Compound & Space group & System & Theory & Remark & Result \\
\hline
Co5Cu & P-6m2, #187 & - & GAM & doubtful: it includes the strain energy of another functional's geometry & ΔHf 0.09 eV atom⁻¹ \\
hcp Ir & P63/mmc & +2.4% biaxial strain in the (11-20) plane & r2SCAN+SOC & - & density of electronic states g(E) within roughly 0.2 eV on either side of the Fermi level 1.211 states/eV per atom; mean magnitude of the group velocity on the Fermi surface 4.817 10⁵ m/s \\
PtTiO4 & P-31m, #162 & no spin & r2SCAN+U & - & theoretical density 8.09 g/cm^3 \\
FeGeSe & P21/c & electrons & r2SCAN + spin-orbit coupling & The undoped crystal's own electrons and holes change the coefficient by 10 μV/K or more up to 10¹⁹ per cm³ at 600 K and up to 10²⁰ at 900 K, and the second set's often at heavier doping and lower temperature too. Those values hang on the gap, and on giving electrons and holes the same relaxation time. r2SCAN usually makes a gap too narrow & maximum PF/τ at room temperature 12 ×10¹⁰ W/(m K² s); maximum PF/τ at 600 K 24 ×10¹⁰ W/(m K² s); maximum PF/τ at 900 K 30 ×10¹⁰ W/(m K² s) \\
Ta2AlC(0001)/aluminum nitride (11-20) interface, fit 3 & - & - & r2SCAN+rVV10 & - & smallest cross-interface atomic separation 2.21 Å; interfacial dipole shift 1.80 eV \\
La6InSb & P4/mmm & - & r2SCAN & - & occupation n_5p per In atom 2.2; band center ε_5p − EF of occupied In states -1.18 eV; occupation n_5s per Sb atom 1.5; band center ε_5s − EF of occupied Sb states -9.45 eV; occupation n_5p per Sb atom 3.5; band center ε_5p − EF of occupied Sb states -2.86 eV \\
MgHg3S2Te2 & R3m, #160 & - & r2SCAN+rVV10 & - & ΔHf -0.38 eV atom⁻¹ \\
Ba3HfZr2P6 & C2/m, #12 & - & SevenNet-0 (machine-learned potential) & - & ΔHf -1.09 eV atom⁻¹ \\
WCo2Ni6 & C2/m & - & r2SCAN & - & worst-axis ρ0λ 13.8 ×10⁻¹⁶ Ω m²; degree of transport spin polarisation -4 % \\
scheelite-type KTcO4 & - & missing oxygen atom (VO) & HSE06 & further charges may be stable & trap level Et − Ev (+2/+1) 1.61 eV; trap depth Ec − Et (+2/+1) 3.16 eV; trap level Et − Ev (+1/0) 2.83 eV; trap depth Ec − Et (+1/0) 1.94 eV \\
Cd2VO3(PO4) & Cm & - & r2SCAN & - & average Bader charge of Cd 1.44 e; average Bader charge of V 2.30 e; average Bader charge of P 3.88 e; average Bader charge of O -1.30 e \\
NiCu2Sn4 & C2/m & - & r2SCAN & - & Ni–Sn nearest-neighbor distance 2.54 Å; nearest-neighbour Cu–Cu distance 2.63 Å \\
SrAuZn2In & Imm2, #44 & - & r2SCAN & - & worst-axis ρ0λ 16.6 ×10⁻¹⁶ Ω m² \\
Ca2Pt4AuGe3 & P-4m2, #115 & - & r2SCAN & - & occupation n_5d per Pt atom 9.1; band center ε_5d − EF of occupied Pt states -3.73 eV; occupation n_5d per Au atom 9.7; band center ε_5d − EF of occupied Au states -4.69 eV; occupation n_4s per Ge atom 1.6; band center ε_4s − EF of occupied Ge states -9.23 eV \\
Cu3(SeO3)2Cl2 & C2/m & - & r2SCAN+U+rVV10 & - & computed direct gap Eg^dir 1.90 eV \\
Na4ZnMnO6 & C2 & - & r2SCAN+U & - & conduction-band density-of-states effective mass 5.5 mₑ; effective density of states in the conduction band at room temperature 3.2e+20 cm⁻³; energy separation to the next conduction band of the same spin 0.09 eV; energy of the opposite-spin conduction band minimum above the CBM 2.53 eV; effective mass (holes) 2.9 mₑ; effective hole mass for density of states calculations 3.5 mₑ \\
half-Heusler ErPdBi & - & - & r2SCAN & - & density of electronic states g(E) within roughly 0.2 eV on either side of the Fermi level 2.560 states/eV per atom; mean magnitude of the group velocity on the Fermi surface 0.431 10⁵ m/s; spin polarization around the Fermi energy -95.73 %; largest single-site spin moment (m_max) 2.820 μB \\
Ca2B6O11 & P21/c, #14 & silicon replacing boron (SiB), site 4e at 0.01 0.25 0.99, in the growth that favours it most & r2SCAN with HSE06 band edges & - & defect formation energy with EF halfway between the VBM and CBM 0.78 eV \\
Ir2MoIn & P4/mmm, #123 & - & r2SCAN & - & real part of the dielectric function at 633 nm -1.5; imaginary relative permittivity (2nk) at 633 nm 26 \\
amorphous InGaZnO4 & - & niobium replacing indium (NbIn), mean over sites & HSE06 & this method failed its lab check; a learned potential made the glass; only 2 of 6 sites gave a value & trap level Et − Ev (+2/0) 3.05 eV; trap depth Ec − Et (+2/0) -0.32 eV \\
Ca4Bi2Te & I-42d & - & r2SCAN+rVV10 & - & average QTAIM atomic volume of Ca 15.7 Å3; average QTAIM atomic volume of Bi 52.9 Å3; average QTAIM atomic volume of Te 49.3 Å3 \\
Fe9Ge & C2/m, #12 & at 20 GPa & r2SCAN & - & frequency of the lowest Γ-point optical mode (negative values denote imaginary frequencies) 154.0 1/cm \\
SrYPuO6 & P-31c, #163 & - & r2SCAN+U & - & energy above the convex hull 89 meV per atom; theoretical density 5.93 g/cm^3 \\
IrAl2 & Pnma, #62 & - & r2SCAN & - & Ir–Al nearest-neighbor distance 2.51 Å \\
Ca2MgZn3Si4 & P-4m2, #115 & - & r2SCAN & - & DOS(EF) 0.19 per eV per atom \\
SrAg2InGa & Imm2, #44 & - & r2SCAN & - & average Bader charge of Sr 1.42 e; average Bader charge of Ag -0.52 e; average Bader charge of In -0.05 e; average Bader charge of Ga -0.32 e \\
MgTiCl6 & R-3, #148 & - & PBEsol+DMFT & - & largest lasting magnetic moment of any d shell in the paramagnetic regime 0.000 μB; largest instantaneous d-shell magnetic moment 1.281 μB \\
Sc3NSe & Cmcm, #63 & - & r2SCAN & - & worst-axis ρ0λ 21.2 ×10⁻¹⁶ Ω m² \\
SrMg8Zn4 & I4/mmm & - & r2SCAN & - & real part of the dielectric function at 633 nm -25; imaginary relative permittivity (2nk) at 633 nm 20 \\
Hf2ZrS4Te2 & P-3m1, #164 & neutral tellurium antisite on the sulfur site (TeS) (next to 3 Hf), 36-atom cell & vdW-DF & - & density of electronic states g(E) within roughly 0.4 eV on either side of the Fermi level 0.235 states/eV per atom \\
TaWMo & Fmm2 & (100) surface, 4.8 Å film & r2SCAN & - & surface energy 3.68 J m⁻² \\
LaMgBePN4 & P1, #1 & site: La2 & PBEsol ΔSCF, scaled to measurement & - & estimated energy of the first Ce³⁺ 4f–5d absorption band 2.14 eV \\